Simulation summary

With r2SCAN+rVV10, we obtain for the B₆CdH₁₂N₄O₁₀(110) surface (#43) (top layer H (out of NH₄B₂O₂), then a half-occupied layer of O, B, NH₃B₂O₂ (out of NH₄B₂O₂) and H₂O₂, from the bulk band edges) a valence band maximum below the vacuum level of 7.0 eV.

With r2SCAN+rVV10, we obtain for MoO2Cl2·H2O (Pmn21) a 44 component of the elastic stiffness tensor in Voigt notation of 10.0 GPa, a 55 component of the elastic stiffness tensor in Voigt notation of 13.9 GPa and a 66 component of the elastic stiffness tensor in Voigt notation of 16.3 GPa.

Calculations on F₂Fr₃I (#71) with r2SCAN+rVV10 yield an energy above the convex hull of 30 meV/atom, a D_calc of 5.93 g cm⁻³ and a spin-orbit-corrected formation energy per atom of -2.438 eV/atom.

Calculations on F₅Na₂Zn (#71) with r²SCAN yield an average net Bader charge per Na atom of 0.91 e, an average net Bader charge per Zn atom of 1.73 e and an average net Bader charge per F atom of -0.71 e.

Calculations on CuNNpO (#129) with MACE-MPA-0 (machine-learned potential) yield a cell volume per atom of 12 A^3/atom.

Calculations on InN₇P₄ (#31) with r²SCAN yield an electron Fröhlich parameter αe of 2.55, an Eb (electron polaron) of 123 meV, a polaron mass for electrons of 1.3 mₑ, a hole Fröhlich parameter αh of 3.97, a h⁺ polaron binding energy of 195 meV and an average longitudinal optical (LO) phonon energy of 47 meV.

With r2SCAN+rVV10, we obtain for K₃NpPu₃Te₈ (#166) an E_form of -1.4 eV/atom.

With r2SCAN+rVV10, we obtain for the Ge₄SSe₃(001) surface (#2) (top layer 2 Ge, then SeS) an outward displacement of the outermost Ge atoms relative to the slab centre of -0.04 Å.

Calculations on CaNiY (#12) with r²SCAN yield a g(EF) of 0.79 per eV per atom.

Calculations on SeSi (#74) with r2SCAN+rVV10 yield an energy above the convex hull of 66 meV/atom, a cohesive energy Ec of 4.07 eV/atom and a D_calc of 3.38 g cm⁻³.

Experimentally, Ca3OSi (Pnma) has a band gap of 0.87 eV (powder, diffuse reflectance). Calculations on Ca₃OSi (#62) with GW (G0W0@r2SCAN) yield a computed Eg of 0.8 eV.

Calculations on CoFe₇ (#47) with PBEsol yield a lowest zone-centre optic mode frequency (negative when imaginary) of 121.6 1/cm.

Calculations on Ir₅MgV₄ (#123) with r²SCAN yield a net spin magnetic moment including spin–orbit interaction of 1.74 μB per formula unit.

With r2SCAN with the coupling to phonons, we obtain for Zr2Nb3MoB12 (P6/mmm) (spin-orbit: if heavy) a linear specific heat coefficient γel (r2SCAN, incl. any SOC correction) of 23.26 mJ/(mol K²).

With r²SCAN, we obtain for La2Pt4Si3Sb (P-4m2) a bulk modulus of 141 GPa.

With r2SCAN with HSE06 band edges, we obtain for Al on Sn's site in SnGeO4 (I41md) (remark: further charges may be stable) a number of unpaired electrons (q = 0) of 1 and a number of unpaired electrons (q = -1) of 0.00.